First-principles data

When Ca$_{3}$EuYbO$_{5}$ (P4/nmm) is calculated with DFT (r2SCAN), the formation energy is -3.2 eV/atom.
When RbO$_{3}$Br (R3m) is calculated with DFT-PBEsol, the lowest optical phonon at the zone centre (negative if imaginary) is 74.79 cm⁻¹.
We ran r2SCAN+U+rVV10 on KNiCrF$_{6}$ (Imma) and found that its formation energy is -2.8 eV/atom.
We ran r2SCAN+rVV10 on SrRhSi (P4/nmm) and found that its density is 4.99 g/cm³, its energy above competing phases is -15 meV/atom, its cohesive energy is 5.03 eV/atom and its states at Fermi level is 0.43 per eV per atom.
We ran DFT (LDA) on breithauptite (NiSb) (P6$_{3}$/mmc) (P = 10 GPa) and found that its volume is 16 Å³/atom. Measurements on NiSb (P63/mmc) at ambient pressure find a volume of 17.28 Å³/atom (diffraction).
When Sr$_{3}$Mn$_{2}$O$_{8}$ (R-3m) is calculated with DFT (r2SCAN), the density is 4.67 g/cm³, the energy above competing phases is -34 meV/atom and the cohesive energy is 5.20 eV/atom.
When MgIn$_{2}$Se$_{4}$ (R-3m) is calculated with DFT (r2SCAN), the calculated Kane energy of the transition across the least direct gap is 1.18 eV and the calculated height of the onset of absorption above the band gap is 0.80 eV.
When Cd2SnSe4 (I-4) is calculated with r2SCAN+rVV10, the hole mass in the heaviest direction is 0.78 mₑ, the holes' distance to the next band at their edge is 0.00 eV, the electrons' least distance to the next band, among the states near their edge is 1.70 eV, the holes' least distance to the next band, among the states near their edge is 0.00 eV, the distance from the electrons' edge to the other spin's is 0.00 eV and the distance from the holes' edge to the other spin's is 0.00 eV.